In<sub>3</sub>GaSe<sub>4</sub> (R3m), biaxially strained by +3% in the (0001) plane, cell otherwise fixed; HISS; calculated smallest direct gap 0.964 eV
La<sub>4</sub>Ti<sub>3</sub>O<sub>12</sub> (R-3); SOGGA11; calculated smallest direct gap 3.154 eV; vs measured: band gap = 3.9 eV (powder, diffuse reflectance)
MgCN<sub>2</sub> (R-3m); evGW@r2SCAN; calculated smallest direct gap 7.432 eV
Ag<sub>2</sub>InGaSSe<sub>3</sub> (P1); HSE06; calculated smallest direct gap 1.340 eV
Ga<sub>2</sub>PBi (P-4m2), cell parameters taken from Ga<sub>2</sub>PSb; mBJ; calculated smallest direct gap 0.246 eV
BiNbO<sub>4</sub> (Cmc2<sub>1</sub>), +2% uniaxial deformation along [100], cell otherwise fixed; LDA; calculated smallest direct gap 2.748 eV; vs measured: unstrained BiNbO4 (P-1): band gap = 3.36 eV (powder, diffuse reflectance)
Pb3SnO6 (R-3), at 3 GPa; PBEsol0; calculated smallest direct gap 3.611 eV
CdPbF<sub>6</sub> (R-3), cell parameters taken from CdRhF<sub>6</sub>; HSE06; calculated smallest direct gap 4.539 eV
In<sub>2</sub>AlGaP<sub>2</sub>Sb<sub>2</sub> (Cm), biaxially strained by -2.4% in the (010) plane, cell otherwise fixed; HSE06; calculated smallest direct gap 1.407 eV; energy relative to the unstrained cell 15.41 meV/atom; mean in-plane stress, positive in tension -3.982 GPa
AgBGeS<sub>4</sub> (I-4); DSH; calculated smallest direct gap 3.516 eV
TaNbV<sub>2</sub>O<sub>10</sub> (Amm2); HSE06; calculated smallest direct gap 3.028 eV
Sc<sub>4</sub>InN<sub>5</sub> (Immm); HSE06; calculated smallest direct gap 1.882 eV